Calculated properties

At the DFT-PBEsol level, tetragonal AlGaP$_2$ in P-4m2 shows a VRH shear modulus G of 49.14 GPa, an E$_{VRH}$ of 123.8 GPa, a highest Gamma-point phonon wavenumber of the calculated cell of 433.6 cm-1, a mixing energy relative to GaP and AlP in the F-43m structure of 4.163 meV per atom, a Poisson's ratio (Voigt–Reuss–Hill average) of 0.260 and a polycrystalline longitudinal sound velocity of 6.831 km s⁻¹. At the PET-OMAD-S (machine-learned potential) level, VIr3 in Pm-3m shows a VRH shear modulus G of 213.1 GPa, an E$_{VRH}$ of 524.2 GPa, a C11 of 528.6 GPa, a C12 of 220.6 GPa, a C44 of 264.9 GPa and a highest Gamma-point phonon wavenumber of the calculated cell of 223.8 cm-1. In experiments on Mg2Si (Fm-3m), the shear modulus is 47.6 GPa (Voigt average from measured stiffnesses), the Young's modulus is 110 GPa (resonant ultrasound), the C11 is 121 GPa, the C12 is 22 GPa, the C44 is 46.4 GPa (300 K) and the Poisson's ratio is 0.18. According to DFT-PBEsol, cubic Mg$_2$Si has a VRH shear modulus G of 46.78 GPa, an E$_{VRH}$ of 109.9 GPa, a C11 of 119.3 GPa, a C12 of 24.67 GPa, a C44 of 46.41 GPa and a Poisson's ratio (Voigt–Reuss–Hill average) of 0.174. At the PET-OMAD-S (machine-learned potential) level, gersdorffite (NiAsS) in P2$_1$3 shows a VRH shear modulus G of 64.80 GPa, an E$_{VRH}$ of 164.6 GPa, a C11 of 224.1 GPa, a C12 of 66.92 GPa, a C44 of 56.94 GPa and a Poisson's ratio (Voigt–Reuss–Hill average) of 0.270. According to rigid-ion Morse (force field), tetragonal TiSiO$_4$ in I-4m2 has a VRH shear modulus G of 34.41 GPa, an E$_{VRH}$ of 93.36 GPa, a C11 of 132.6 GPa, a C12 of 96.38 GPa, a C44 of 52.79 GPa and a Poisson's ratio (Voigt–Reuss–Hill average) of 0.356. At the PET-OMAD-S (machine-learned potential) level, Nowotny–Juza LiZnP shows a VRH shear modulus G of 54.09 GPa, an E$_{VRH}$ of 128.3 GPa, a C11 of 130.5 GPa, a C12 of 36.93 GPa, a C44 of 59.58 GPa and a Poisson's ratio (Voigt–Reuss–Hill average) of 0.186. At the PET-OMAD-S+D3(BJ) (machine-learned potential) level, Bi2TeSe in P3m1 shows a VRH shear modulus G of 18.71 GPa, an E$_{VRH}$ of 49.71 GPa, a C11 of 72.44 GPa, a C12 of 29.82 GPa, a C13 of 42.37 GPa and a C33 of 60.68 GPa. At the PET-MAD-S 1.6 (machine-learned potential) level, L12 YAl3 in Pm-3m shows a VRH shear modulus G of 59.31 GPa, an E$_{VRH}$ of 138.5 GPa, a C11 of 138.6 GPa, a C12 of 34.96 GPa, a C44 of 64.92 GPa and a Poisson's ratio (Voigt–Reuss–Hill average) of 0.168. At the PET-OMat-S (machine-learned potential) level, TiMoCu2 in Pmmm shows a VRH shear modulus G of 52.74 GPa, an E$_{VRH}$ of 142.4 GPa, a Poisson's ratio (Voigt–Reuss–Hill average) of 0.350, a polycrystalline longitudinal sound velocity of 5.316 km s⁻¹, a transverse wave speed c$_T$ in a polycrystalline solid of 2.556 km s⁻¹ and a Debye temperature from elastic constants of 355.6 K. At the DFT-PBEsol level, YTaSe₄ (yttrium tantalum selenide) in P2/c shows a VRH shear modulus G of 19.32 GPa, an E$_{VRH}$ of 52.91 GPa, a Poisson's ratio (Voigt–Reuss–Hill average) of 0.369, a polycrystalline longitudinal sound velocity of 3.732 km s⁻¹ and a transverse wave speed c$_T$ in a polycrystalline solid of 1.700 km s⁻¹. At the DFT-PBEsol level, monoclinic Mg$_6$Sb$_3$As in Cm shows a VRH shear modulus G of 14.50 GPa, an E$_{VRH}$ of 39.44 GPa, a highest Gamma-point phonon wavenumber of the calculated cell of 301.9 cm-1, a mixing energy relative to Mg$_3$Sb$_2$ and Mg$_3$As$_2$ in the P-3m1 structure of 14.49 meV per atom, a Poisson's ratio (Voigt–Reuss–Hill average) of 0.359 and a polycrystalline longitudinal sound velocity of 4.092 km s⁻¹. At the PET-OMAD-S (machine-learned potential) level, tetragonal In$_2$AlAs$_3$ in I-4m2 shows a VRH shear modulus G of 27.43 GPa, an E$_{VRH}$ of 71.02 GPa, a C11 of 100.6 GPa, a C12 of 27.41 GPa, a C13 of 45.61 GPa and a C33 of 79.91 GPa.